Simulation summary

When AlCSc₃ (space group P6₃/mmc) (using the Sc₃AlO cell parameters) is calculated with HSE, the computed energy gap is 0.00 eV.

We ran r²SCAN on Hg₃Y (space group P6₃/mmc) and found that its computed energy gap is 0.00 eV. Experimentally, Hg3Y (P63/mmc) has a band gap of 0 eV (a metal, no gap).

When BaCoSbO5 (space group C2/c) is calculated with HSE, the computed energy gap is 2.94 eV.

We ran GGA-PBEsol on AgSe₈Y₅ (space group I4̄) (+1.12% shear, axes [001] and [100]) and found that its computed energy gap is 1.40 eV.

We ran HSE on C12H20Cl2N2OPt (space group P-1) and found that its computed energy gap is 4.18 eV.

We ran AM05 on CuAu-ordered GaAlN2 (space group P-4m2) and found that its computed energy gap is 2.82 eV.

We ran DFT-LDA on GaAl2P3 (space group Cc) and found that its computed energy gap is 1.45 eV.

We ran r2SCAN+rVV10 on SrMg2Ta2O8 (space group R3m) and found that its computed energy gap is 4.02 eV.

We ran r2SCAN+rVV10 on CuCoIn2Se5 (space group P-3) and found that its computed energy gap is 0.00 eV.

When LaYO3 (space group P21/m) (on the lattice of LaScO3) is calculated with HSE12s, the computed energy gap is 4.81 eV.

When In₂Se₃Zr (space group P2₁/m) is calculated with G0W0 with spin-orbit coupling, the computed energy gap is 0.56 eV.

When AgAlO2 (space group P63/mmc) (+2.25% uniaxial strain along [1-100], other dimensions held) is calculated with HSE, the computed energy gap is 2.84 eV. As measured, AgAlO2 (Pna21) has an optical gap of 2.8 eV (give or take 0.1, at an unstated temperature, by diffuse reflectance, on a powder).